{"compound": "AlInMgTe4", "space_group": "I-4", "method": "PBEsol+D3", "theoretical smallest direct gap [eV]": 1.228}
{"compound": "BeS4Zn3", "space_group": "R3m", "method": "DFT-HSE06", "theoretical smallest direct gap [eV]": 3.859}
{"compound": "CuPS3", "space_group": "P4_2/mnm", "system": "+3.6% strain applied along the [001] axis", "method": "DFT-HSE06", "theoretical smallest direct gap [eV]": 2.379, "measured": "unstrained CuPS3 (P42/mnm): band gap 2.2 eV (298 K, UV-vis diffuse reflectance)"}
{"compound": "LiZn2InO4", "space_group": "I-42m", "method": "GW (G0W0 from HSE06)", "theoretical smallest direct gap [eV]": 3.287}
{"compound": "Mg3STe2", "space_group": "Imm2", "method": "DFT-HSE06", "theoretical smallest direct gap [eV]": 2.941, "hole mass (harmonic mean over directions) [m_e]": 0.661}
{"compound": "GeLi2MgS4", "space_group": "I-4", "method": "DFT-HSE06", "theoretical smallest direct gap [eV]": 4.240}
{"compound": "C6H10S2", "space_group": "P2_1/c", "system": "-1.5% (001) biaxial strain", "method": "HISS", "theoretical smallest direct gap [eV]": 5.224, "hole mass (harmonic mean over directions) [m_e]": 1.266}
{"compound": "AlN5Sc4", "space_group": "I4/m", "method": "DFT-PBEsol", "theoretical smallest direct gap [eV]": 1.071}